First-principles data

Formula	Symmetry	System	measured	Method	Remark	Result
Sr3Lu2O6	I4/mmm	-	-	r2SCAN	-	bulk modulus (K) 102 GPa
Mg$_2$TeSe	I$\bar{4}$2d	F$_{Se}$ center	-	r2SCAN+rVV10 with HSE06 band edges	-	zero-phonon energy for hole capture at a centre of charge 0 2.30 eV; relaxation energy for hole capture in charge state 0 1.21 eV; mean phonon energy ħω for hole capture at q = 0 22 meV; lower-bound Huang-Rhys factor for capture of a hole by the defect with charge 0 55.2; classical barrier for nonradiative hole capture in charge state 0 0.25 eV; luminescence band maximum for radiative capture of a hole by the defect with charge 0 1.09 eV
RbK2ZnCl5	I4/mcm	-	-	r2SCAN+rVV10	-	average QTAIM charge of Rb 0.88 e; average QTAIM charge of K 0.86 e; average QTAIM charge of Zn 1.16 e; average QTAIM charge of Cl -0.75 e
Cu$_4$MoO$_5$	P$\bar{4}$3m	-	-	HSE06	-	theoretical smallest direct gap 3.81 eV; theoretical electronic band gap E$_g$ with SOC included 3.54 eV; density ρ 2.98 g/cm³; formation energy ΔE$_{cp}$ relative to the most competing phases 45 meV/atom
TaF4	I4/mmm	-1% biaxial strain in the (001) plane	-	HSE06+D3(BJ)	-	theoretical E$_{gap}$ 0.00 eV
Y$_5$Ir$_2$Te$_2$	Cmce	-	-	r2SCAN+rVV10	-	Te 5p orbital occupancy per atom 4.6; E$_F$-referenced center of mass of the occupied Te 5p partial DOS -3.86 eV
Y$_2$W	I4/mmm	at 2 GPa	-	r2SCAN+SOC	-	mean atomic volume 25.6 Å3/atom
LiRuP	P4/nmm	-	-	r2SCAN	-	magnetic moment per atom 0.00 μ_B/atom
YRu$_2$SiC	Cmcm	(112) facet	-	r2SCAN	-	E$_{surf}$ 1.78 J m-2
rutile VO2	P42/mnm	-1% uniaxial strain along [110]	-	r2SCAN	-	magnetic moment per atom 0.33 μ_B/atom
ZnGaNO	Pmc21	neutral Zn-on-Ga antisite, 32-atom cell, from the pure elements	-	AM05	doubtful: it includes the strain energy of another functional's geometry	formation enthalpy 2.49 eV
HgP2	P43212	Ge on P's site, site 8b at 0.19 0.71 0.43, in the growth that favours it most	-	r2SCAN with HSE06 band edges	-	formation energy ΔE$_f$ with the Fermi level at the center of the bandgap 0.56 eV
In$_6$SbO$_{12}$	R$\bar{3}$	-	-	r2SCAN	-	EFG V$_{zz}$ (In) -10.3 ×10²¹ V/m²; In quadrupolar asymmetry parameter η$_Q$ 0.75; unsigned quadrupole coupling constant (QCC) of In 192 MHz; highest In NQR frequency 30.5 MHz; EFG V$_{zz}$ (Sb) 4.35 ×10²¹ V/m²; Sb quadrupolar asymmetry parameter η$_Q$ 0.00
LaOBr	P4/nmm	on the r2SCAN structure	band gap = 5.35 eV (powder, diffuse reflectance)	r2SCANh	-	theoretical smallest direct gap 5.17 eV
Ba$_2$ZnAl$_4$Si$_3$	P$\bar{4}$m2	-	-	r2SCAN	-	d$_{NN}$(Al–Si) 2.62 Å; d$_{NN}$(Zn–Al) 2.62 Å; d$_{NN}$(Ba–Zn) 3.41 Å
InSbSe	Pnma	-	-	r2SCAN+rVV10	-	magnetic moment per atom 0.00 μ_B/atom
Mg$_5$Hf$_3$	P4/mmm	-	-	r2SCAN	-	modulus of rigidity 22.6 GPa; Young's modulus 59.2 GPa; Poisson's ratio 0.31; density ρ 6.09 g/cm³; modulus of hydrostatic compression 46.8 GPa; universal anisotropy index A^U 7.8
MnGa$_2$PoO$_8$	Cmmm	-	-	r2SCAN	-	magnetic moment per atom 0.00 μ_B/atom
CaAg$_4$O$_3$	P$\bar{1}$	-	-	r2SCAN	-	E$_f$ -0.89 eV per atom
Sr3PdIrO6	C2/c	-	-	r2SCAN	-	theoretical E$_{gap}$ 0.32 eV
ScCr$_2$N$_2$	R$\bar{3}$m	no spin	-	r2SCAN	-	E$_f$ -0.82 eV per atom
InMoO4	P-3m1	-	-	r2SCAN+U	-	conduction-band density-of-states effective mass 10 m₀; effective DOS N$_c$ (T = 300 K) 7.9e+20 cm^-3; E$_{CB2}$ − E$_{CB1}$ 0.12 eV; effective mass (holes) 3.5 m₀; density of states effective mass of holes 4.4 m₀; valence-band effective DOS at 300 K 2.3e+20 cm^-3
ScTi$_3$Mo$_2$C$_6$	R$\bar{3}$m	-	-	r2SCAN	-	ρ(300 K) for 8 nm × 8 nm wire from r2SCAN 107.9 μΩ-cm
quartz (silicon dioxide)	P3$_2$21	nearest-neighbor As$_{Si}$–Al$_{Si}$ pair	-	r2SCAN	-	binding energy (energy cost of separating the pair) for (Al$_{Si}$–As$_{Si}$)$^{+}$ formed from Al$_{Si}^{0}$ + As$_{Si}^{+}$ 0.48 eV; binding energy (energy cost of separating the pair) for (Al$_{Si}$–As$_{Si}$)$^{0}$ formed from Al$_{Si}^{-}$ + As$_{Si}^{+}$ 1.33 eV; binding energy (energy cost of separating the pair) for (Al$_{Si}$–As$_{Si}$)$^{2-}$ formed from Al$_{Si}^{-}$ + As$_{Si}^{-}$ -0.91 eV
In6S7	P21/m	In 3d core level, reference: indium, in space group 139	-	r2SCAN	-	E$_B$ referred to the valence-band maximum (VBM) 444.61 eV; XPS binding energy shift 0.71 eV; core-level binding energy shift due to initial-state effects -0.11 eV; final-state screening contribution to the chemical shift 0.82 eV
Hf$_2$ON$_2$	P1	-	-	r2SCAN	-	conduction-band density-of-states effective mass 0.62 m₀; effective DOS N$_c$ (T = 300 K) 1.2e+19 cm^-3; E$_{CB2}$ − E$_{CB1}$ 1.37 eV; effective mass (holes) 1.6 m₀; density of states effective mass of holes 2.4 m₀; valence-band effective DOS at 300 K 9e+19 cm^-3
amorphous ZrO$_2$/IrRu interface	-	-	-	r2SCAN with HSE06 band edges	a learned potential made the glass; doubtful	barrier height Φ$_{Bp}$ 3.23 eV
C$_9$H$_{16}$O$_4$	P$\bar{1}$	-	-	HSE06	-	theoretical smallest direct gap 5.66 eV; theoretical electronic band gap E$_g$ with SOC included 5.66 eV
C$_{10}$H$_{24}$N$_2$NiO$_6$	C2	-	-	rVV10	-	maximum site-projected spin moment 1.604 μB
strontium dioxide (SrO$_2$)	Pnma	H$_{i}$ center	-	r2SCAN with HSE06 band edges	further charges may be stable	unpaired electron count at charge 0 1; unpaired electron count at charge -1 0.00
W$_2$Ru$_3$Pt$_3$	P$\bar{6}$m2	-	-	SOGGA	-	mean density of states in a window of roughly ±0.2 eV centred on E$_F$ 0.631 states/eV per atom
GaNbF$_6$	R$\bar{3}$	-	-	r2SCAN	-	conduction-band density-of-states effective mass 14 m₀; effective DOS N$_c$ (T = 300 K) 1.2e+21 cm^-3; E$_{CB2}$ − E$_{CB1}$ 0.02 eV; effective mass (holes) 1.7 m₀; density of states effective mass of holes 3.7 m₀; valence-band effective DOS at 300 K 1.8e+20 cm^-3